First-principles data

- Mn2NiPd in P4/nmm: DFT-r2SCAN (remark: not the ground state; doubtful: it relaxed to a cell whose proportions differ from the given one's by over 8%) mean atomic volume 14 Å³/atom
- PbCu₂O₂ in C2/c, monoclinic: DFT-r2SCAN mean atomic volume 15 Å³/atom [observed: volume 15.08 Å³/atom (diffraction)]
- Cs₃MnI₅ in I4/mcm, tetragonal: r²SCAN+U+rVV10 mean atomic volume 46 Å³/atom
- Sb2OSeS in C2/m: HSE06+D3 mean atomic volume 21 Å³/atom
- rhombohedral dysprosium oxyfluoride: PET-OMat-S (machine-learned potential) mean atomic volume 13 Å³/atom
- Sc4Ni3Si in Amm2: DFT-r2SCAN mean atomic volume 17 Å³/atom
- LaNi₆Zn₆ in Immm, orthorhombic: DFT-r2SCAN mean atomic volume 14 Å³/atom
- Na₃BS₃ (sodium orthothioborate) in C2/c, monoclinic: DFT-r2SCAN mean atomic volume 20 Å³/atom [observed: volume 20.90 Å³/atom (diffraction)]
- CrAg₈ in I4/mmm, tetragonal: DFT-PBEsol mean atomic volume 17 Å³/atom
- CaTbTl₂ in P4/mmm, tetragonal: DFT-r2SCAN mean atomic volume 28 Å³/atom
- NiCoS2 in P-4m2, +1.5% uniaxial strain along [100]: r²SCAN+rVV10 mean atomic volume 16 Å³/atom
- HfZrSiGeO₈ in I4̄m2, tetragonal: MACE-MPA-0 (machine-learned potential) mean atomic volume 12 Å³/atom